Computed values

Compound & Symmetry & Case & Functional & Result \\
\hline
Nb$_{2}$InO$_{6}$ & #12 & - & GGA-PBEsol & average volume per atom 13.4 Å³ per atom \\
Ag$_{2}$ZnGa$_{8}$ & #12 & - & r²SCAN & interband contribution to ε$_{2}$ at 0.5 eV 134; interband contribution to ε$_{2}$ at 0.75 eV 93; interband contribution to ε$_{2}$ at 1 eV 69; interband contribution to ε$_{2}$ at 1.25 eV 50; interband contribution to ε$_{2}$ at 1.5 eV 42; interband contribution to ε$_{2}$ at 2 eV 29 \\
KPb$_{2}$Cl$_{5}$ & #14 & - & r2SCAN+rVV10 & root-mean-square displacement of chlorine atoms along a at 298 K 0.142 angstrom; root-mean-square displacement of chlorine atoms along b at 298 K 0.142 angstrom; Cl c-axis RMS displacement at 298 K 0.151 angstrom \\
BaSr2CaS4 & P2/m & - & r2SCAN+rVV10 & V$_{zz}$ at the Ba nucleus -2.73 ×10²¹ V/m²; barium electric field gradient (EFG) asymmetry parameter 0.22; magnitude of the Ba quadrupole coupling constant 15.6 MHz; highest-frequency Ba NQR line 7.87 MHz; V$_{zz}$ at the Ca nucleus 0.35 ×10²¹ V/m²; calcium electric field gradient (EFG) asymmetry parameter 0.51 \\
chalcopyrite NaPN$_{2}$ (001) surface & #122 & - & r2SCAN+rVV10 & specific surface energy 2.07 J/m^2 \\
Sn$_{4}$Sb$_{3}$ & #166 & - & r²SCAN & average volume per atom 29.7 Å³ per atom \\
HgCd2Te3 & Cmc21 & Li on Hg's site, in the growth that favours it most & r2SCAN+rVV10 with HSE06 band edges & ΔE$_{f}$(q = +1) with the Fermi energy at the VBM 1.44 eV; ΔE$_{f}$(q = 0) with the Fermi energy at the VBM 0.69 eV; ΔE$_{f}$(q = -1) with the Fermi energy at the VBM 0.73 eV \\
4H-SnS$_{2}$ & #186 & hole transport & r2SCAN with spin–orbit coupling & maximum S²σ/τ at 300 K 26 ×10¹⁰ W/(m K² s); maximum S²σ/τ at 600 K 63 ×10¹⁰ W/(m K² s); maximum S²σ/τ at 900 K 90 ×10¹⁰ W/(m K² s) \\
Mg2ZnO3 & P-3m1 & - & a hybrid's calculation of manganese's light (HSE06 ΔSCF on r2SCAN+U's structure, scaled to measurement) & Mn²⁺ emission energy 1.737 eV \\
MgCd4Te5 & I-4m2 & - & HSE & calculated smallest valence-to-conduction band separation at the same k-point 1.85 eV; calculated E$_{gap}$ with SO coupling 1.56 eV; calculated lowest direct energy gap with spin–orbit effects 1.56 eV \\
MgH$_{4}$C$_{4}$O$_{6}$ & #15 & - & r²SCAN & bulk modulus B 44 GPa \\
Bi$_{2}$Te$_{2}$ICl & #156 & - & r2SCAN+D3(BJ) & formation energy per atom -0.61 eV atom⁻¹ \\